First-principles data

[N12] Cs2Li2HfSe4 (C222), Ba substituting for Cs, 1 in 8: computed maximum bandgap in the neighbourhood of the Fermi energy = 2.339 eV, computed HOMO-LUMO energy gap ΔEHL = 0.000 eV
[HSE06] In2TeS, fluorine dopant on a sulfur site (F_S) in a sheet, sublattice concentration 1/9: computed maximum bandgap in the neighbourhood of the Fermi energy = 1.001 eV, total spin moment ms of the cell = 1 μ_B, maximum site-projected spin moment = 0.038 μ_B
[HSE06] InAlSb2 (Pm, #6), gallium dopant on an indium site (Ga_In) (site 3 of 3), sublattice concentration 1/12: computed maximum bandgap in the neighbourhood of the Fermi energy = 1.232 eV, computed HOMO-LUMO energy gap ΔEHL = 1.232 eV
[HSE06] Ga2SeTe2 (Cm), Sb substituting for Te, 1 in 14: computed maximum bandgap in the neighbourhood of the Fermi energy = 1.608 eV, computed HOMO-LUMO energy gap ΔEHL = 0.000 eV [expt.: undoped Ga2SeTe2 (defect zincblende, vacancies without long-range order, F-43m): band gap = 1.27 eV (optical transmission and reflectance)]
[vdW-DF-cx] calcium gallate (Fd-3m, #227), neutral hydrogen interstitial (H_i), 28-atom supercell (remark: doubtful: the cells may differ in a second way, such as a distortion that only some of them made, so their differences needn't come from the stated change): computed maximum bandgap in the neighbourhood of the Fermi energy = 2.317 eV, computed HOMO-LUMO energy gap ΔEHL = 0.000 eV
[r2SCAN+rVV10] Ba2LuBiO6 (C2/m, #12), neutral barium vacancy defect (Vac_Ba), 30-atom supercell: computed maximum bandgap in the neighbourhood of the Fermi energy = 2.228 eV, computed HOMO-LUMO energy gap ΔEHL = 0.000 eV
[B3PW91] palladium(II) oxychloride (I41/amd, #141), nitrogen dopant on an oxygen site (N_O), N doping level: 25%: computed maximum bandgap in the neighbourhood of the Fermi energy = 1.455 eV, total spin moment ms of the cell = 1 μ_B, maximum site-projected spin moment = 0.163 μ_B
[r2SCAN+D3(BJ)-ATM] indium sulfide (Pbam, #55), bromine dopant on a sulfur site (Br_S) (site 2 of 3), sublattice concentration 1/24: computed maximum bandgap in the neighbourhood of the Fermi energy = 1.550 eV, computed HOMO-LUMO energy gap ΔEHL = 0.000 eV [expt.: undoped In2S3 (beta, tetragonal, I41/amd): band gap = 2.0 eV (single crystal, optical absorption)]
[HSE06] tetragonal platinum(II) sulfide, scandium dopant on a platinum site (Sc_Pt), sublattice concentration 1/16: computed maximum bandgap in the neighbourhood of the Fermi energy = 1.381 eV, computed HOMO-LUMO energy gap ΔEHL = 0.000 eV [expt.: undoped PtS (P42/mmc): band gap = 0.64 eV (thermal gap)]
[vdW-DF3-opt2] trirutile magnesium tantalate, tin dopant on a tantalum site (Sn_Ta), sublattice concentration 1/8: computed maximum bandgap in the neighbourhood of the Fermi energy = 3.173 eV, computed HOMO-LUMO energy gap ΔEHL = 0.000 eV [expt.: undoped MgTa2O6 (P42/mnm): band gap = 4.28 eV (absorption edge in optical transmission)]
[PBEsol] Ag6GeSO8 (I41/amd, #141): computed maximum bandgap in the neighbourhood of the Fermi energy = 0.471 eV, computed HOMO-LUMO energy gap ΔEHL = 0.056 eV
[HSE06+D3(BJ)] Li3HTeO4 (P21/m): computed maximum bandgap in the neighbourhood of the Fermi energy = 5.016 eV, computed HOMO-LUMO energy gap ΔEHL = 5.016 eV
[r²SCAN] Hf3GeO8 (P2/m, #10), neutral hafnium vacancy defect (Vac_Hf) (site 2 of 2), 24-atom supercell: computed maximum bandgap in the neighbourhood of the Fermi energy = 2.101 eV, computed HOMO-LUMO energy gap ΔEHL = 0.413 eV
[HSE06] Ca8N4Se (I-4m2, #119): computed maximum bandgap in the neighbourhood of the Fermi energy = 1.305 eV, computed HOMO-LUMO energy gap ΔEHL = 1.305 eV
[PBE0] vysotskite (palladium sulfide) (P42/m, #84): computed maximum bandgap in the neighbourhood of the Fermi energy = 1.524 eV, computed HOMO-LUMO energy gap ΔEHL = 1.524 eV [expt.: band gap = 1.6 eV]
[HSE06] ZnIn2TiO6 (R3), Cl substituting for O (3-fold site), 1 in 24: computed maximum bandgap in the neighbourhood of the Fermi energy = 3.687 eV, computed HOMO-LUMO energy gap ΔEHL = 0.000 eV
[r²SCAN] Na2ThAs2 (P-3m1, #164), neutral sodium vacancy defect (Vac_Na), 45-atom supercell: computed maximum bandgap in the neighbourhood of the Fermi energy = 1.631 eV, computed HOMO-LUMO energy gap ΔEHL = 0.000 eV
[PBE0@PBE] Al5B2P2As5 (R3m, #160), indium dopant on an aluminum site (In_Al) (site 2 of 5), sublattice concentration 1/15: computed maximum bandgap in the neighbourhood of the Fermi energy = 1.542 eV, computed HOMO-LUMO energy gap ΔEHL = 1.542 eV
[HSE06] LiSc2NbN4 (Fmm2), neutral N vacancy (next to 2 Li, 2 Nb and 2 Sc), 32-atom cell: computed maximum bandgap in the neighbourhood of the Fermi energy = 0.859 eV, computed HOMO-LUMO energy gap ΔEHL = 0.000 eV, total spin moment ms of the cell = 1 μ_B, maximum site-projected spin moment = 0.035 μ_B
[HSE06] Hf2MoO6 (C2/m) (remark: doubtful: the cell's symmetry or starting geometry may have kept it from a lower structure): computed maximum bandgap in the neighbourhood of the Fermi energy = 1.060 eV
[HISS+SOC] Pb5SnSSe5 (P1, #1): computed maximum bandgap in the neighbourhood of the Fermi energy = 0.367 eV, computed HOMO-LUMO energy gap ΔEHL = 0.367 eV
[HSE06] InAl2As3 (Cc, #9): computed maximum bandgap in the neighbourhood of the Fermi energy = 1.962 eV, computed HOMO-LUMO energy gap ΔEHL = 1.962 eV
[LDA] α-vanadium pentoxide, manganese dopant on a vanadium site (Mn_V), Mn doping level: 25%: computed maximum bandgap in the neighbourhood of the Fermi energy = 0.706 eV, computed HOMO-LUMO energy gap ΔEHL = 0.000 eV [expt.: undoped V2O5 (Pmmn): band gap = 2.2 eV]